Calculated properties

| Formula | Space group | Method | Atomic volume [Å³ per atom] | observed |
|---|---|---|---|---|
| Pt4Pd5 | I4/mmm | DFT (r2SCAN) | 15.2 | - |
| Ag11Sr3 | Immm | DFT (PBEsol) | 21.9 | - |
| Pt6Zn3MgSi2 | R3m | DFT (PBEsol) | 15.4 | - |
| In2Ir2B | Immm | hybrid DFT (HSE06) | 15.8 | - |
| SnCuRhMg | F-43m | DFT (r2SCAN) | 15.7 | - |
| NiMoP8 | P-31c | DFT (r2SCAN) | 14.8 | volume = 14.63 Å³/atom (diffraction) |
| InKSe2 | I-42d | DFT (r2SCAN) | 32.8 | InKSe2 (C2/c): volume = 31.17 Å³/atom (diffraction) |
| pyrite-type osmium ditelluride | - | DFT (PBE) | 22.6 | volume = 21.81 Å³/atom (diffraction) |